First-principles data

Task: estimate the r2SCAN result for tetragonal HfNbAu (space group P4/nmm, No. 129).
Answer: shear modulus 56.6 GPa, modulus of elasticity 152 GPa, Poisson ratio (ν) 0.34, calculated density 13.7 g/cc, inverse volume compressibility 158 GPa and elastic anisotropy (universal index) 0.13

Task: estimate the r2SCAN result for orthorhombic Fe3Ge (space group Pmmn, No. 59).
Answer: reflectance at 450 nm 50 %, reflectance at 550 nm 54 %, reflectance at 633 nm 55 % and reflectance at 650 nm 55 %

Task: estimate the HSE06 result for orthorhombic YTiNO2 (space group I212121, No. 24).
Answer: ΔH_f -2.9 eV per atom

Task: estimate the r²SCAN+rVV10 result for C7H9NO3 (space group P212121).
Answer: ΔH_f -0.2 eV per atom

Q: What does r²SCAN+rVV10 give for orthorhombic Ba3OTe2 (space group Pnma, No. 62)?
A: The ΔE_hull is 47 meV per atom, the cohesion energy is 4.76 eV per atom, the calculated density is 5.20 g/cc and the DFT+SOC formation energy is -2.333 eV per atom.

Q: What does r2SCAN give for orthorhombic Ca3Pt3Zn (space group Cmcm, No. 63)?
A: The plasma energy is 3.71 eV, the rms electron group velocity at E_F is 5.81 ×10⁵ m/s, the bulk resistivity × electron mean free path is 21.7 ×10⁻¹⁶ Ω m², the ħω_p,min is 3.34 eV, the maximum plasma frequency is 4.08 eV and the ρ_0λ along the best axis is 19.0 ×10⁻¹⁶ Ω m².

Q: What does r²SCAN+rVV10 give for hexagonal TaSi2(0001)/triclinic Mg2V2O7(001)?
A: The minimum interfacial distance is 1.70 Å and the interfacial dipole energy is -0.01 eV.

Q: What does r2SCAN give for BaPtAgSn2 (space group P4/nmm)?
A: The shear modulus is 28.7 GPa, the modulus of elasticity is 76.0 GPa, the Poisson ratio (ν) is 0.33, the calculated density is 8.88 g/cc, the inverse volume compressibility is 72.6 GPa and the elastic anisotropy (universal index) is 0.36.

Q: What does r2SCAN give for monoclinic La4RuRh (space group P21/c, No. 14)?
A: The ΔH_f is -0.4 eV per atom.

Q: What does r2SCAN give for monoclinic Zn3SnF8 (space group Cm, No. 8) (remark: elastically unstable)?
A: The stiffness matrix element C46 is 3.5 GPa.

Q: What does HSE06 give for MoTeO6 (space group R-3)?
A: The ε_inf is 5.64, the n is 2.37, the birefringence magnitude is 0.063, the reflectance in the transparent region below the gap is 0.166 and the optical polarizability is 14.0 Å³ per formula unit.

Q: What does r2SCAN give for orthorhombic Ba2ZrO4 (space group Pbam, No. 55)?
A: The ΔE_hull is 120 meV per atom, the cohesion energy is 6.28 eV per atom and the calculated density is 6.00 g/cc.

Q: What does r²SCAN+rVV10 give for Rb2KNaCl4 (space group Imma)?
A: The magnitude of the Na quadrupole coupling constant is 0.568 MHz and the position of the highest-frequency peak in the sodium NQR spectrum is 0.317 MHz.

Task: estimate the r2SCAN result for cubic HfPtAuZn (space group F-43m, No. 216).
Answer: shear modulus 15.8 GPa, modulus of elasticity 46.1 GPa, Poisson ratio (ν) 0.46, calculated density 15.6 g/cc, inverse volume compressibility 171 GPa and elastic anisotropy (universal index) 0.91

Q: What does r²SCAN with HSE06 band edges give for F on O's site in cristobalite-type BPO4 (space group I-4)?
A: The ZPL for capture of a valence-band hole (initial charge state -1) is 5.25 eV, the relaxation energy E_rel (hole capture, initial charge -1) is 1.56 eV, the mean energy of the phonons coupled to hole capture by a centre of charge -1 is 93 meV, the lower bound on the Huang–Rhys factor S for hole capture in charge state -1 is 16.7, the classical barrier for nonradiative hole capture in charge state -1 is 2.19 eV and the vertical emission energy for radiative hole capture by the -1 state is 3.70 eV.

Q: What does r²SCAN+D3(BJ) give for CdI2-type zirconium(IV) telluride (+2% uniaxial strain along [11-20])?
A: The atomic volume is 31 Å^3/atom.

Q: What does r²SCAN+U give for trigonal LiAgPuBr6 (space group P-31c, No. 163)?
A: The total magnetic moment per atom is 0.4 μB per atom.

Q: What does r2SCAN give for Ca6In5Ga (space group Cmmm)?
A: The atomic volume is 28 Å^3/atom.

Task: estimate the MACE-MPA-0 (machine-learned potential) result for orthorhombic ScRuGa (space group Cmcm, No. 63).
Answer: min. optical phonon freq. at Γ (imag. as negative) 112.8 cm⁻¹

Task: estimate the r²SCAN+rVV10 result for tetragonal magnesium gallium selenide (space group P-42m, No. 111).
Answer: atomic volume 25 Å^3/atom

Q: What does r²SCAN, from the optical spectrum give for rock-salt TaC (space group Fm-3m)?
A: The free-carrier plasma energy is 8.44 eV.
As measured, it has a plasma energy of 7.9 eV (fit to optical phase data).

Q: What does r2SCAN give for 189Os Mössbauer spectroscopy of rhombohedral Li6OsO6 (space group R-3, No. 148)?
A: The Os Mössbauer isomer shift with respect to the ¹⁸⁹Ir source is -1.04 mm/s.

Task: estimate the r2SCAN result for Nb2Cr4Zn3C3 (space group C2/c).
Answer: Nb 4d projected DOS at the Fermi level (states/eV per Nb atom) 0.42, Cr 3d projected DOS at the Fermi level (states/eV per Cr atom) 0.45, Zn 3d projected DOS at the Fermi level (states/eV per Zn atom) 0.010 and C 2p projected DOS at the Fermi level (states/eV per C atom) 0.052

Q: What does r2SCAN give for orthorhombic Th3SnC (space group Cmcm, No. 63)?
A: The unscreened free-electron (Drude) plasma energy is 3.08 eV, the minimum Drude plasma frequency over polarization directions is 2.23 eV, the lowest bulk plasmon energy is 14.40 eV, the negative of the ratio of the real to the imaginary part of the permittivity at 633 nm is 0.13, the fraction of incident sunlight absorbed by an opaque specimen is 41 % and the VLT (10 nm film) is 25 %.